First-principles data

Crystal & Symmetry & System & expt. & Functional & Remark & Result \\
\hline
SrMgIn & C2/m & - & - & r2SCAN & - & volume 30.9 Å³/atom \\
O1-NiO2 & P-3m1 & at 300 K & - & r2SCAN+U+rVV10 & - & median speed (heat carriers along the worst direction) 1.5 km/s; median lifetime (heat carriers along the worst direction) 31 ps \\
BaSr2CaZn & P4/mmm & - & - & r2SCAN & - & shear modulus 10.1 GPa; Young's modulus 25.1 GPa; Poisson ratio 0.24; density 2.87 g/cm³; hydrostatic bulk modulus 16.0 GPa; universal anisotropy index 0.34 \\
Cs2Li2TiTe4 & C222 & - & - & r2SCAN+rVV10 & - & electron density of states mass 2.5 m_e; effective density of conduction states at 300 K 9.8e+19 per cm³; distance to the next conduction band 0.02 eV; hole mass 0.75 m_e; hole density of states mass 0.73 m_e; effective density of valence states at 300 K 1.6e+19 per cm³ \\
La6AlSn & P4/mmm & - & - & r2SCAN & - & net magnetic moment 0.10 μB/atom \\
TaNi4Rh & F-43m & - & - & r2SCAN & - & volume 12.0 Å³/atom \\
YV2Si2 & I4/mmm & - & - & r2SCAN & - & mean Bader charge (Y) 1.66 e; mean Bader charge (V) 0.65 e; mean Bader charge (Si) -1.48 e \\
half-Heusler HfRhSb & - & (111)-oriented surface, terminated by Sb over Rh & - & r2SCAN & - & work function 4.75 eV \\
Ti3O5(OH)2 & C2/m & - & - & r2SCAN+rVV10 & - & nearest neighbours (O–H) 0.96 Å; nearest neighbours (Ti–O) 1.74 Å \\
Cd6S4SeTe & P3m1 & - & - & Stillinger-Weber (force field) & - & bulk modulus 57 GPa \\
PdNiGe & P4/nmm & - & - & PBEsol & - & resistivity from phonons at 300 K (in the basal plane) 11.63 μΩ cm; resistivity from phonons at 300 K (along c) 12.51 μΩ cm; electron-phonon coupling constant λ 0.119; electrons' mean free path at 300 K 25.30 nm \\
MgFeRhIr & F-43m & - & - & r2SCAN & - & formation energy -0.34 eV/atom \\
cubic GeTe & - & - & volume 27.27 Å³/atom (diffraction) & r2SCAN+D4 & - & volume 26.2 Å³/atom \\
Al2GeO & I-42d & - & - & HSE06+SOC & - & undoped carriers of each sign (300 K) 8e+19 per cm³; undoped carriers of each sign (600 K) 1e+20 per cm³; undoped carriers of each sign (900 K) 1.3e+20 per cm³ \\
P213 FeSi(110) on P21/c As2Se3(010) & - & - & - & r2SCAN+rVV10 with HSE06 band edges & - & valence offset (film less substrate) 0.206 eV; conduction offset (film less substrate) -0.303 eV \\
BaPt2GeSb & P2_1/m & - & - & r2SCAN & - & width of hyperbolic range 0.00 eV; mean interband ε2 from 800 to 2500 nm 31 \\
Ba5Cd2Sb4O2 & C2/m & - & - & r2SCAN+rVV10 & - & energy above hull 0.0 meV/atom; cohesive energy 3.92 eV/atom; density 6.20 g/cm³; formation energy with spin-orbit coupling -1.562 eV/atom \\
alpha-CuAlCl4 & - & - & - & r2SCAN & signs depend on the cell's orientation & ions' part of the Pockels coefficient (r63) -1.87 pm/V; ions' part of the Pockels coefficient (r41) -1.79 pm/V \\
α-Al2O3 & - & Mg_Al-Mg_Al associate & - & HSE06 & the host may rearrange around Mg_Al–Mg_Al(+2); shallow levels aren't counted & highest stable charge 2 e \\
Pd12AlBi3 & P4/mmm & - & - & r2SCAN & - & calculated band gap 0.00 eV \\
CrFe4Al3 & P4/mmm & - & - & r2SCAN & - & shear modulus 77.2 GPa; Young's modulus 195 GPa; Poisson ratio 0.27; density 6.07 g/cm³; hydrostatic bulk modulus 139 GPa; universal anisotropy index 2.0 \\
Ba2HfTiO6 & P4mm & F_O defect, Wyckoff site 1b, x = 0.5, y = 0.5, z = 0.96, growth conditions minimizing the defect formation energy & - & r2SCAN with HSE06 band edges & further charges may be stable & formation energy with Fermi level in mid gap -1.43 eV \\
Ag2BiScS4 & P2/m & - & - & r2SCAN & - & electron mass (at 18° from the normal to the ab plane) 0.27 m_e; electron mass (along b) 0.28 m_e; electron mass (at 18° from a) 0.31 m_e \\
CaMg4Zn & P6_3/mmc & - & - & r2SCAN & - & mean energy of a set of vacancies 0.98 eV \\